DFT results

tetragonal ruthenium oxide (RuO2) (I4/m, #87), double counting: following, bands: r2scan, kelvin: 600 by r2SCAN+DMFT at 600 K, paramagnetic => PM-state E_gap (DMFT) 0.0 eV, m*/m_DFT from DMFT 1.46, DMFT Sommerfeld coefficient Cel/T per formula unit 6.2 mJ/(mol K²), largest dynamically screened local magnetic moment along a single axis in the paramagnetic phase (DMFT) 0.42 μB, largest single-axis instantaneous local moment from dynamical mean-field theory 1.61 μB; vs expt.: RuO2 (P42/mnm): Sommerfeld coefficient = 5.13 mJ/(mol K²) (from 1.1 to 10 K, from the heat capacity, on a single crystal); RuO2 (phase not stated): band gap = 0 eV (metallic, no gap)
orthorhombic cobalt boride (Co3B) (Pnma, #62), double counting: fixed, bands: pbesol, kelvin: 600 by PBEsol+DMFT at 600 K with a fixed double counting, paramagnetic => PM-state E_gap (DMFT) 0.0 eV, m*/m_DFT from DMFT 1.88, DMFT Sommerfeld coefficient Cel/T per formula unit 41.3 mJ/(mol K²), largest dynamically screened local magnetic moment along a single axis in the paramagnetic phase (DMFT) 0.54 μB, largest single-axis instantaneous local moment from dynamical mean-field theory 1.53 μB; vs expt.: Co3B (Pnma): band gap = 0 eV (a metal, no gap), Sommerfeld coefficient = 21.148 mJ/(mol K²)
H-phase AlNTi2 by r2SCAN+DMFT at 600 K with a fixed double counting, paramagnetic => PM-state E_gap (DMFT) 0.0 eV, m*/m_DFT from DMFT 1.15, DMFT Sommerfeld coefficient Cel/T per formula unit 4.8 mJ/(mol K²), largest single-axis instantaneous local moment from dynamical mean-field theory 1.54 μB, largest dynamically screened local magnetic moment along a single axis in the paramagnetic phase (DMFT) 0.08 μB; vs expt.: band gap = 0 eV (MAX phase, a metal, no gap), Sommerfeld coefficient = 5.92 mJ/(mol K²) (MAX phase, low-temperature heat capacity)
layered perovskite Sr2RuO4 (I4/mmm), u: 3.8, double counting: following, bands: pbesol, kelvin: 600 by PBEsol+DMFT at 600 K with U = 3.8 eV, paramagnetic => PM-state E_gap (DMFT) 0.0 eV, m*/m_DFT from DMFT 2.00, DMFT Sommerfeld coefficient Cel/T per formula unit 19.4 mJ/(mol K²), largest dynamically screened local magnetic moment along a single axis in the paramagnetic phase (DMFT) 0.95 μB, largest single-axis instantaneous local moment from dynamical mean-field theory 1.766 μB; vs expt.: Sr2RuO4 (K2NiF4-type, I4/mmm): Sommerfeld coefficient = 38.99 mJ/(mol K²) (specific heat)
CrB-type NbB (Cmcm) by PBEsol+DMFT at 600 K with a fixed double counting, paramagnetic => PM-state E_gap (DMFT) 0.0 eV, m*/m_DFT from DMFT 1.07, DMFT Sommerfeld coefficient Cel/T per formula unit 1.3 mJ/(mol K²), largest single-axis instantaneous local moment from dynamical mean-field theory 1.68 μB, largest dynamically screened local magnetic moment along a single axis in the paramagnetic phase (DMFT) 0.05 μB; vs expt.: band gap = 0 eV (a metal, no gap), Sommerfeld coefficient = 1.55 mJ/(mol K²)
cubic Laves phase Co2Nb by r2SCAN+DMFT at 600 K with a fixed double counting, paramagnetic => PM-state E_gap (DMFT) 0.0 eV, m*/m_DFT from DMFT 1.34, DMFT Sommerfeld coefficient Cel/T per formula unit 13.0 mJ/(mol K²), largest single-axis instantaneous local moment from dynamical mean-field theory 1.74 μB, largest dynamically screened local magnetic moment along a single axis in the paramagnetic phase (DMFT) 0.20 μB; vs expt.: band gap = 0 eV (MgCu2 type, a metal, no gap), Sommerfeld coefficient = 18.9 mJ/(mol K²) (MgCu2 type)
TiV3 (P4/nmm) by PBEsol+DMFT at 600 K with a fixed double counting, paramagnetic => PM-state E_gap (DMFT) 0.0 eV, m*/m_DFT from DMFT 1.34, DMFT Sommerfeld coefficient Cel/T per formula unit 23.8 mJ/(mol K²), largest single-axis instantaneous local moment from dynamical mean-field theory 2.02 μB, largest dynamically screened local magnetic moment along a single axis in the paramagnetic phase (DMFT) 0.58 μB; vs expt.: V0.75Ti0.25 (alloy, bcc, Im-3m): Sommerfeld coefficient = 10.6 mJ/(mol K²) (normal state)
1T-CoS2, double counting: fixed, kelvin: 600 by PBEsol+DMFT at 600 K with a fixed double counting, paramagnetic => PM-state E_gap (DMFT) 0.0 eV, m*/m_DFT from DMFT 1.20, DMFT Sommerfeld coefficient Cel/T per formula unit 6.6 mJ/(mol K²), largest dynamically screened local magnetic moment along a single axis in the paramagnetic phase (DMFT) 0.10 μB, largest single-axis instantaneous local moment from dynamical mean-field theory 1.36 μB; vs expt.: CoS2 (Pa-3): band gap = 0 eV (a metal, no gap), Sommerfeld coefficient = 21.6 mJ/(mol K²) (single crystal)